Calculations on Li2PtO3 [C2/m] (at 300 K) with r2SCAN yield a cubic forces at classical thermal displacements percent of harmonic of 15 and a four phonon percent of heat carrying phonons scattering of 21.
Calculations on monoclinic AlTi₄Sb [C2/m, #12] with r2SCAN yield a resistivity times mean free path along worst axis of 37.9 ×10⁻¹⁶ Ω m² and a spin polarisation of current of 3 %.
Calculations on tetragonal AgScMg₂ [P4mm, #99] with r2SCAN+SOC yield a density of states within about 0.2 eV of the Fermi level of 0.502 states/eV per atom and a mean Fermi velocity of 5.314 10⁵ m/s.
Calculations on rhombohedral PbCdTl₂Br₆ [R3, #146] with r2SCAN yield a static dielectric constant of 16.8.
Calculations on Mg4AgZn2 [R-3m] with r2SCAN yield a reflectance (450 nm) of 76 %, a reflectance (550 nm) of 76 %, a reflectance (633 nm) of 71 % and a reflectance (650 nm) of 69 %.
With r2SCAN+U, we obtain for orthorhombic neodymium cobalt oxide [Pnma, #62] (at 600 K) a lattice thermal conductivity of 3.3 W/(m K), an isotopically pure lattice thermal conductivity of 3.3 W/(m K), a lattice thermal conductivity in 100 nm grains of 2.5 W/(m K), a lattice thermal diffusivity of 0.92 mm²/s, an isochoric heat capacity of 3.57 MJ/(m³ K) and a heat capacity weighted anharmonic linewidth percent of frequency of 4.6.
Calculations on tetragonal Al₃Rh₂Ni [P4/mmm, #123] with r2SCAN yield a states at the Fermi level of 0.43 per eV per atom.
Calculations on the neutral point defect V_Mg in orthorhombic CrMg₂N₃ [Cmc2₁, #36] (Mg-rich) with r2SCAN yield a formation energy of 3.71 eV.
Calculations on ZrIrGe [P-62m] with r2SCAN (remark: metallic, and in good metals electrons carry most of the heat) yield a bulk over shear modulus of 2.02, a longitudinal sound speed of 5.40 km/s, a transverse sound speed of 2.95 km/s, a mean sound speed of 3.29 km/s, a Debye temperature of 383 K and a minimum lattice thermal conductivity of 0.96 W/(m K). In the lab, ZrIrGe (Pnma) shows a Debye temperature of 374 K (polycrystal, calorimetric, T^3 term of low-temperature specific heat).
With r2SCAN, we obtain for SrAg2Ga2 [I4/mmm] an interband ε2 (3 eV) of 2.9 and an interband ε2 (5 eV) of 4.0.
Calculations on the (0001) surface of Sn3AsTe2 [P-3m1] with r2SCAN+rVV10 yield a surface energy of 0.41 J/m².
With r2SCAN with HSE06 band edges, we obtain for the point defect Er_Ba in rhombohedral BaZr(BO₃)₂ (barium zirconium borate) [R3̄, #148] (in the growth that favours it most) a formation energy with Fermi level in mid gap of 1.20 eV.
With HSE06, we obtain for cubic SnPb₃Te₄ [Pm3̄m, #221] a calculated least direct gap of 0.36 eV and a calculated band gap with spin-orbit coupling of 0.00 eV.
Calculations on fcc Rh(110) deposited on pyrite-type RuTe₂(110) with r2SCAN+rVV10 (remark: this method failed a lab check: work of separation) yield a work of separation of 2.75 J/m².
Calculations on hexagonal GaZnZr₄N₂ [P6̄m2, #187] with r2SCAN yield an interband ε2 (3 eV) of 13 and an interband ε2 (5 eV) of 6.4.
Calculations on D022 Pt₃V (at 300 K) with r2SCAN yield a frequency below which heat is carried (50%) of 72 cm-1 and a frequency below which heat is carried (90%) of 153 cm-1.
With r2SCAN+rVV10, we obtain for amorphous Y79Al21 oxynitride with 7% N (remark: a learned potential made the glass) a harmonic heat capacity (500 K) of 0.556 J/(g K) and a harmonic heat capacity (600 K) of 0.573 J/(g K).
Calculations on cubic Al₃K₄Si₃O₁₂Cl [P4̄3n, #218] with r2SCAN (remark: without LO-TO splitting) yield a highest zone-center phonon frequency of 1113 cm⁻¹.
Calculations on trigonal Mn₂AcO₆ [P3̄1m, #162] with r2SCAN yield a Curie temperature of 266 K, a mean field temperature of 387 K and a Curie Weiss temperature of 387 K.
Calculations on ScRhSi [Pnma] with r2SCAN (remark: metallic, and in good metals electrons carry most of the heat) yield an electronic thermal conductivity by Wiedemann Franz at 300 K of 16 W/(m K), a bulk over shear modulus of 1.93, a longitudinal sound speed of 6.62 km/s, a transverse sound speed of 3.66 km/s, a mean sound speed of 4.08 km/s, a Debye temperature of 483 K and a minimum lattice thermal conductivity of 1.2 W/(m K).
Calculations on In(101) on a LiTaO₃(101̄0) substrate with r2SCAN+rVV10 (remark: this method failed a lab check: a work of adhesion's change between two substrates) yield a work of separation of 0.460 J/m², a work of adhesion (at most twice the metal's surface energy) of 0.455 J/m² and a contact angle of 96.9 degrees.
Calculations on p-type conduction in orthorhombic NaAlF₄ (sodium aluminum tetrafluoride) [Cmcm, #63] with r2SCAN + spin-orbit coupling yield a Seebeck coefficient at 900 K (doping 1e+18 per cm³) of 847 μV/K, a Seebeck coefficient at 900 K (doping 1e+19 per cm³) of 649 μV/K, a Seebeck coefficient at 900 K (doping 1e+20 per cm³) of 450 μV/K and a Seebeck coefficient at 900 K (doping 1e+21 per cm³) of 252 μV/K.
Calculations on rhombohedral InScSe₂ [R3̄m, #166] (temperature: 600, bands: hse06, carriers: holes, doping: 19) with AMSET without the carriers' screening of phonons (r2SCAN's bands fitted to HSE06's, with spin-orbit coupling) yield a share of polar phonons in the pure crystal's scattering of holes at 600 K of 96 %, a rate at which polar phonons scatter holes in the pure crystal at 600 K of 169.5 per ps and a Seebeck coefficient with 10¹⁹ holes per cm³ at 600 K by AMSET of 217 μV/K.
Calculations on V_N–S_N in wurtzite gallium mononitride [P6₃mc, #186] with r2SCAN (remark: S_N–v_N(+4) may not be converged; at or just beyond a band edge in HSE06) yield a transition level above valence band (+4/+2) of -0.63 eV.